First-principles data

[HISS] KYSTe [R3m, #160]: calculated band gap = 2.34 eV
[HSE06] K2CaCu3F12 [C2/m, #12]: calculated band gap = 0.00 eV
[HSE06] Au5Al3 [Cmmm, #65], at the lattice parameters of Pt5Al3: calculated band gap = 0.00 eV
[r2SCAN] Li4HP5O15 [P-1]: electrons per atom (filled shells, H 1s) = 0.4, band centre from the valence band top (filled shells, H 1s) = -7.39 eV, electrons per atom (filled shells, P 3p) = 1.2, band centre from the valence band top (filled shells, P 3p) = -5.52 eV, electrons per atom (filled shells, O 2p) = 5.0, band centre from the valence band top (filled shells, O 2p) = -2.69 eV
[r2SCAN] Pt2AuAl4 [C2/m, #12]: states at the Fermi level per eV per atom of its element (Pt 5d) = 0.15, states at the Fermi level per eV per atom of its element (Au 5d) = 0.066, states at the Fermi level per eV per atom of its element (Al 3p) = 0.32
[r2SCAN] celestine (SrSO4), (001) face, 6.9 Å thick film: surface electron affinity = 1.40 eV
[r2SCAN] CaCr2Se4 [P2/m, #10], at 600 kelvin: frequency below which heat is carried (50%) = 75 cm-1, frequency below which heat is carried (90%) = 159 cm-1
[r²SCAN with HSE06 band edges] yavapaiite-type BaGe(PO4)2 [C2/m], Cl on O's site, site 4i at 0.32 0 0.88: emission width at 300 K (hole capture at charge -1) = 0.84 eV
[r2SCAN] Ra2YIrO6 [Fm-3m]: Curie temperature = 270 K, mean field temperature = 344 K, Curie Weiss temperature = 344 K, magnon bandwidth = 123 meV
[r2SCAN] La3CuGeS7 [P63]: volume = 22.9 Å³/atom; vs experimental value: volume 22.41 Å³/atom (296 K, diffraction)
[r2SCAN] Zr3Ni4Si4 [Immm, #71]: bulk modulus = 181 GPa
[r2SCAN] KAg3F6 [Cmmm]: net magnetic moment = 0.00 μB/atom
[r²SCAN+rVV10] Fr2MnTiS4 [Fddd, #70]: sizes of spin moments (with spin-orbit coupling, Mn) = 4.00 μB, sizes of spin moments (with spin-orbit coupling, Ti) = 0.17 μB
[r2SCAN] Nb5Ge3C [P6_3/mcm, #193]: formation energy = -0.61 eV/atom
[r²SCAN+rVV10] In5Bi3O(001) slab [I4/mcm, #140]: surface energy = 0.44 J/m2
[r²SCAN+rVV10] C8H8N2O3 [P-1]: bulk over shear modulus = 2.43, longitudinal sound speed = 4.07 km/s, transverse sound speed = 2.10 km/s, mean sound speed = 2.35 km/s, Debye temperature = 335 K, minimum lattice thermal conductivity = 1.1 W/(m K)